Ba₄SrHf₅O₁₅ in R3̄m by r2SCAN -> 11 component of the elastic stiffness tensor in Voigt notation 312 GPa, 12 component of the elastic stiffness tensor in Voigt notation 96.4 GPa, 13 component of the elastic stiffness tensor in Voigt notation 107 GPa, 33 component of the elastic stiffness tensor in Voigt notation 300 GPa, 44 component of the elastic stiffness tensor in Voigt notation 118 GPa, 14 component of the elastic stiffness tensor in Voigt notation -16.2 GPa
SnSe₀.₇₅Te₀.₂₅ in Pnma, random substitutional alloy by r2SCAN+rVV10 -> ΔH_mix 9.6 meV/atom, regular solution parameter Ω 0.102 eV per shared site, ρ 6.10 g/cm^3, relative excess volume V^E/V_Vegard 0.6 %
rhombohedral SbI₃ in R3̄ by OFR2 -> volume per atom 41.3 Å³/atom; vs expt.: volume 42.20 Å³/atom (diffraction)
Yb5Pd2 in C2/c by r2SCAN -> distance between the nearest ytterbium and palladium atoms 2.86 Å
Zr₃SiO₈ in I4̄2m by r2SCAN -> ratio of bulk modulus to shear modulus 5.69, longitudinal wave speed c_L 7.13 km/s, shear-wave speed c_s 2.69 km/s, Debye-averaged speed of sound 3.05 km/s, θ_Debye 412 K, κ_L,min 1.4 W m⁻¹ K⁻¹
CrRh₄ in I4/m by r2SCAN -> Cr 3d PDOS at E_F (states/eV/Cr atom) 0.79, Rh 4d PDOS at E_F (states/eV/Rh atom) 0.87
CoNi₂Ga in P4/mmm by r2SCAN -> volume per atom 11.3 Å³/atom
1T-HfS₂ in P3̄m1, vanadium on the Hf site by r2SCAN+rVV10 with HSE06 band edges -> ZPL position for electron capture by a center of charge 0 1.11 eV, structural relaxation energy after a defect of charge 0 captures an electron 0.40 eV, mean phonon energy ħω for electron capture at q = 0 33 meV, lower bound to the Huang-Rhys S factor for electron capture at a centre in charge state 0 11.9, configuration-coordinate crossing-point barrier for electron capture by the 0 charge state 0.32 eV, vertical emission energy for radiative electron capture by the 0 state 0.72 eV